When tetragonal Ac2Ti3O9 (#123) is calculated with DFT-r2SCAN, the computed energy band gap is 2.40 eV.
We ran DFT-HSE06 on alpha-sodium antimony disulfide and found that its computed energy band gap is 1.40 eV. When NaSbS2 (C2/c) is measured, the optical gap is 1.73 eV (at room temperature, by diffuse reflectance, on a powder).
When rhombohedral metaboric acid (#146) is calculated with DFT-HSE06, the computed energy band gap is 8.76 eV.
When orthorhombic YTeBr (#59) is calculated with DFT-HSE06, the computed energy band gap is 2.02 eV.
When monoclinic calcium pyroniobate (#9) is calculated with DFT-HSE06, the computed energy band gap is 3.20 eV. When Ca2Nb2O7 (phase not stated) is measured, the band gap is 4.3 eV (powder).
When orthorhombic Ti3CuO (#63) is calculated with DFT-r2SCAN, the computed energy band gap is 0.00 eV.
We ran HSE06@PBE on tetragonal GaAl2P3 (#119) and found that its computed energy band gap is 2.27 eV.
When orthorhombic K2PdSb2 (#63) is calculated with DFT-HSE06, the computed energy band gap is 0.00 eV.